{"formula": "EuCo₂Si₂", "sg": "I4/mmm", "xc": "r²SCAN", "E_hull [meV atom⁻¹]": 0.0, "cohesive energy Ec [eV atom⁻¹]": 4.77, "total DOS at the Fermi energy [per eV per atom]": 0.68, "band-structure Sommerfeld coefficient γ_band [mJ/(mol K²)]": 8.00, "mass density [g/cm3]": 7.09, "experiment": "Sommerfeld coefficient 9.6 mJ/(mol K²) (on a single crystal)"}
{"formula": "ordered Sr₀.₅Ca₀.₅Ni₂Si", "sg": "P6̄m2", "xc": "r²SCAN", "E_hull [meV atom⁻¹]": 7, "cohesive energy Ec [eV atom⁻¹]": 4.50, "total DOS at the Fermi energy [per eV per atom]": 0.56, "band-structure Sommerfeld coefficient γ_band [mJ/(mol K²)]": 5.28, "mass density [g/cm3]": 4.96}
{"formula": "Ba₅ZnI₄", "sg": "I4/m", "xc": "r²SCAN+rVV10", "E_hull [meV atom⁻¹]": 0.0, "cohesive energy Ec [eV atom⁻¹]": 3.17, "total DOS at the Fermi energy [per eV per atom]": 0.61, "band-structure Sommerfeld coefficient γ_band [mJ/(mol K²)]": 14.4, "mass density [g/cm3]": 4.98, "formation energy with SOC [eV atom⁻¹]": -1.302}
{"formula": "NiPd₆Au₂", "sg": "Fmmm", "xc": "r²SCAN", "E_hull [meV atom⁻¹]": 33, "cohesive energy Ec [eV atom⁻¹]": 4.04, "total DOS at the Fermi energy [per eV per atom]": 0.82, "band-structure Sommerfeld coefficient γ_band [mJ/(mol K²)]": 17.37, "mass density [g/cm3]": 13.28, "formation energy with SOC [eV atom⁻¹]": -0.033}
{"formula": "LaNi₂Cu", "sg": "R3m", "xc": "r²SCAN", "E_hull [meV atom⁻¹]": 55, "cohesive energy Ec [eV atom⁻¹]": 4.47, "total DOS at the Fermi energy [per eV per atom]": 0.70, "band-structure Sommerfeld coefficient γ_band [mJ/(mol K²)]": 6.64, "mass density [g/cm3]": 7.58}
{"formula": "CoPtZnGa", "sg": "F4̄3m", "xc": "r²SCAN", "E_hull [meV atom⁻¹]": 30, "cohesive energy Ec [eV atom⁻¹]": 4.08, "total DOS at the Fermi energy [per eV per atom]": 0.21, "band-structure Sommerfeld coefficient γ_band [mJ/(mol K²)]": 2.00, "mass density [g/cm3]": 12.11, "formation energy with SOC [eV atom⁻¹]": -0.385}
{"formula": "Ta₄Pd₃Se₁₆", "sg": "C2/m", "xc": "r²SCAN+rVV10", "E_hull [meV atom⁻¹]": 10, "cohesive energy Ec [eV atom⁻¹]": 4.56, "total DOS at the Fermi energy [per eV per atom]": 0.22, "band-structure Sommerfeld coefficient γ_band [mJ/(mol K²)]": 12.0, "mass density [g/cm3]": 7.51, "formation energy with SOC [eV atom⁻¹]": -0.648}
{"formula": "Nd3Pd5Sn5", "sg": "C2/m", "xc": "r²SCAN", "remark": "4f levels left out", "E_hull [meV atom⁻¹]": 11, "total DOS at the Fermi energy [per eV per atom]": 0.39, "band-structure Sommerfeld coefficient γ_band [mJ/(mol K²)]": 12.1, "mass density [g/cm3]": 9.13, "formation energy with SOC [eV atom⁻¹]": -0.831}
{"formula": "MgPdPtZn", "sg": "I4̄m2", "xc": "r²SCAN", "E_hull [meV atom⁻¹]": 19, "cohesive energy Ec [eV atom⁻¹]": 3.98, "total DOS at the Fermi energy [per eV per atom]": 0.20, "band-structure Sommerfeld coefficient γ_band [mJ/(mol K²)]": 1.88, "mass density [g/cm3]": 11.06, "formation energy with SOC [eV atom⁻¹]": -0.713}
{"formula": "Sc2Cu2Bi", "sg": "P4/mbm", "xc": "r²SCAN", "E_hull [meV atom⁻¹]": 104, "cohesive energy Ec [eV atom⁻¹]": 4.01, "total DOS at the Fermi energy [per eV per atom]": 0.31, "band-structure Sommerfeld coefficient γ_band [mJ/(mol K²)]": 3.65, "mass density [g/cm3]": 7.48, "formation energy with SOC [eV atom⁻¹]": -0.358}
{"formula": "Hf₄Co₂IrCu", "sg": "R3̄m", "xc": "r²SCAN", "E_hull [meV atom⁻¹]": 23, "cohesive energy Ec [eV atom⁻¹]": 6.25, "total DOS at the Fermi energy [per eV per atom]": 0.37, "band-structure Sommerfeld coefficient γ_band [mJ/(mol K²)]": 6.96, "mass density [g/cm3]": 13.66, "formation energy with SOC [eV atom⁻¹]": -0.524}
{"formula": "Sc₃Au₅", "sg": "P4/mmm", "xc": "r²SCAN", "E_hull [meV atom⁻¹]": 9, "cohesive energy Ec [eV atom⁻¹]": 4.51, "total DOS at the Fermi energy [per eV per atom]": 0.45, "band-structure Sommerfeld coefficient γ_band [mJ/(mol K²)]": 8.40, "mass density [g/cm3]": 12.5, "formation energy with SOC [eV atom⁻¹]": -0.884}
{"formula": "CaMgIrGe₂", "sg": "I4̄m2", "xc": "r²SCAN", "E_hull [meV atom⁻¹]": 93, "cohesive energy Ec [eV atom⁻¹]": 4.27, "total DOS at the Fermi energy [per eV per atom]": 0.57, "band-structure Sommerfeld coefficient γ_band [mJ/(mol K²)]": 6.75, "mass density [g/cm3]": 7.06, "formation energy with SOC [eV atom⁻¹]": -0.533}
{"formula": "SrNiCmO4", "sg": "I4mm", "xc": "r²SCAN+U", "E_hull [meV atom⁻¹]": 18, "total DOS at the Fermi energy [per eV per atom]": 0.14, "band-structure Sommerfeld coefficient γ_band [×10⁻⁴ k_B/K per atom]": 0.40, "mass density [g/cm3]": 8.63, "net magnetisation [μB per formula unit]": 8, "formation energy with SOC [eV atom⁻¹]": -2.566}
{"formula": "VCr₃Pd₁₂", "sg": "P4/mmm", "xc": "r²SCAN", "E_hull [meV atom⁻¹]": 0.0, "cohesive energy Ec [eV atom⁻¹]": 4.22, "total DOS at the Fermi energy [per eV per atom]": 1.13, "band-structure Sommerfeld coefficient γ_band [mJ/(mol K²)]": 42.7, "mass density [g/cm3]": 10.46}
{"formula": "La₂Mo₂N₅", "sg": "P4/mmm", "xc": "r²SCAN", "E_hull [meV atom⁻¹]": 33, "cohesive energy Ec [eV atom⁻¹]": 5.94, "total DOS at the Fermi energy [per eV per atom]": 0.24, "band-structure Sommerfeld coefficient γ_band [mJ/(mol K²)]": 5.04, "mass density [g/cm3]": 7.34}